First-principles data

1. YGe (yttrium germanide) (P6₃/mmc), initial structure: NiAs type: RPA@r2SCAN formation energy per atom -0.66 eV per atom
2. Ca₂Ni₃CuAs₄ (calcium nickel copper arsenide) (P4̄m2): r²SCAN mean atomic volume 16.5 Å³ per atom
3. TiTaRe4 (F-43m): PBEsol calculated band gap Eg 0.00 eV
4. Sr₂LaIn₂Sb₄ (strontium lanthanum indium antimonide) (C2/m): r2SCAN+rVV10 La quadrupolar coupling magnitude 33.3 MHz, highest nuclear quadrupole resonance frequency of lanthanum 7.10 MHz, In-site Vzz 5.71 ×10²¹ V/m², electric field gradient asymmetry η at the indium nucleus 0.92, In quadrupolar coupling magnitude 107 MHz, highest nuclear quadrupole resonance frequency of indium 16.5 MHz
5. Ga₃AsTeSe₂ (Cm), (010) surface plane: r2SCAN+rVV10 surface energy per unit area 0.55 J/m^2
6. CsBaCuF₆ (cesium barium copper fluoride) (C2/m): r²SCAN mean atomic volume 18.8 Å³ per atom
7. NiAuAs₂ (nickel gold arsenide) (P3̄m1): r²SCAN (remark: metallic, and in good metals electrons carry most of the heat) Pugh's ductility index (B/G) 9.78, longitudinal speed of sound 3.75 km/s, transverse acoustic velocity 1.12 km/s, average elastic wave velocity vm 1.28 km/s, Debye temperature 148 K, minimum lattice thermal conductivity κ_min 0.50 W/(m K)
8. cubic cadmium peroxide, conduction electrons: HSE06 with spin–orbit coupling maximum PF/τ at 300 K 19 ×10¹⁰ W/(m K² s), maximum PF/τ at 600 K 36 ×10¹⁰ W/(m K² s), maximum PF/τ at 900 K 54 ×10¹⁰ W/(m K² s)
9. TiSnSi (titanium tin silicide) (P3̄m1): r²SCAN net magnetization 0.00 Bohr magnetons per atom
10. CaSn2O4 (Imma): r2SCAN with spin–orbit coupling intrinsic a-axis conductivity per unit relaxation time (σa/τ) at T = 900 K 8.8e-05 ×10¹⁸ per Ω m s, undoped electrical conductivity over relaxation time along the b axis at 900 K 0.00012 ×10¹⁸ per Ω m s, intrinsic σ/τ along c at 900 K 5.4e-05 ×10¹⁸ per Ω m s
11. HfMo2Si3C6 (P3m1): revTPSS average DOS within approximately ±0.4 eV of the Fermi level 0.310 states/eV per atom
12. CsSrBiBr₆ (cesium strontium bismuth bromide) (P312): CAM-B3LYP (remark: without LO-TO splitting) highest optical phonon frequency at Γ 156 cm^-1
13. SrSiS₃ (P2₁/c): r2SCAN+rVV10 hull distance 91 meV/atom, cohesive energy 4.63 eV per atom, calculated density 2.62 g/cm3
14. K₂UBr₅ (potassium uranium bromide) (Pnma): r2SCAN+U electron effective mass mn* (density of states) 4.4 mₑ, effective conduction band density of states (300 K) 2.3e+20 cm⁻³, energy offset of the next same-spin conduction band 0.00 eV, absolute energy difference between the majority- and minority-spin conduction band edges 0.71 eV, effective mass of a hole (m*h) 35 mₑ, DOS effective mass m*_DOS (holes) 16 mₑ
15. Y₃As₂Bi (P3̄m1): MACE-MPA-0 (machine-learned potential) lowest zone-center optical phonon frequency (negative if imaginary) 76.94 cm^-1
16. Pb₂PoS (R3̄m): r2SCAN+rVV10 Pb-site Vzz -1.28 ×10²¹ V/m², electric field gradient asymmetry η at the lead nucleus 0.00, Po-site Vzz 19.5 ×10²¹ V/m², electric field gradient asymmetry η at the polonium nucleus 0.00, S-site Vzz -2.70 ×10²¹ V/m², electric field gradient asymmetry η at the sulfur nucleus 0.00
17. Rh₄Cu intermetallic (R3̄m): r²SCAN calculated density 11.80 g/cm3, E_compound − E_competing phases 26 meV/atom, cohesive energy 5.11 eV per atom, electronic density of states at the Fermi level N(EF) 1.04 per eV per atom
18. Cs₅Hg₁₉ intermetallic (I4/m): r²SCAN interband ε2 averaged over 800–2500 nm 14
19. CdI2-type magnesium chloride: r2SCAN+D3(BJ) a 3.607 Å, lattice parameter c 5.797 Å, calculated density 2.420 g/cm3, ⟨dNN⟩ 2.490 Å; vs expt.: a = 3.641, c = 5.927 Å (diffraction); MgCl2 (hexagonal, R-3m): density 2.325 g/cm³ (observed)
20. MnPO₃F·2H₂O (P1̄): r2SCAN+U+rVV10 effective electron mass at 26° to the [11̄1̄] direction 0.50 mₑ, effective mass of electrons in the plane perpendicular to that direction 0.49 mₑ
21. tetradymite (Bi₂Te₂S) (R3̄m): r2SCAN+rVV10 me* (∥ ab) 0.10 mₑ, electron mass parallel to the c-axis 0.26 mₑ
22. FrInTe₂ (francium indium telluride) (P6₃/mmc): PET-MAD-S 1.6 (machine-learned potential) lowest zone-center optical phonon frequency (negative if imaginary) 24.02 cm^-1
23. Zr₄Fe₂Al₅ intermetallic (P2/m): r²SCAN D(EF) 0.49 per eV per atom
24. rhombohedral PtCoO₂ (0001)/cubic NdTe (100) interface, coincidence cell 2: r2SCAN+rVV10 work of separation W_sep 4.09 J/m^2, minimum atom–atom distance between film and substrate 2.22 Å, ΔΦ (PtCoO₂ relative to NdTe) 4.84 eV